Formula	Space group	Method	Vibrational contribution to the entropy at 50 K [J/(mol K)]	Vibrational contribution to the entropy at 100 K [J/(mol K)]	Vibrational contribution to the entropy at 200 K [J/(mol K)]	Vibrational contribution to the entropy at 298 K [J/(mol K)]	Vibrational contribution to the entropy at 600 K [J/(mol K)]	Vibrational contribution to the entropy at 1000 K [J/(mol K)]	measured
laitakarite (Bi4Se3)	R-3m	r2SCAN+rVV10	74.2	163.1	273.7	341.6	462.7	551.6	standard entropy 391 J/(mol K) (powder, 298 K, EMF of concentration cells)
CdInAsS	R3m	r2SCAN+rVV10	26.8	61.6	115.2	151.2	218.8	269.2	-
x-calcium orthosilicate (Ca2SiO4)	-	r2SCAN meta-GGA	8.4	31.5	84.0	128.8	228.9	312.2	Ca2SiO4 (phase not stated): standard entropy 30.5 cal/(mol K) (298 K)
calcium phosphinate (Ca(H2PO2)2)	C2/c	r2SCAN+rVV10	21	59	128	180	301	414	-
elemental manganese (Mn)	P4132	r2SCAN meta-GGA	1.8	8.4	21.1	30.1	46.9	59.5	standard entropy 8.22 cal/(mol K) (β, 298 K)
cadmium dihydroxide (Cd(OH)2)	P-3m1	r2SCAN+rVV10	9.0	25.5	61.0	90.5	155.0	208.0	standard entropy 96 J/(mol K) (298 K, precipitate)
AgHgSI	P212121	r2SCAN+rVV10	56.0	102.8	161.2	198.4	266.4	317.2	-
MgZn2TeO6	C2/c	r2SCAN meta-GGA	14	49	125	192	339	460	-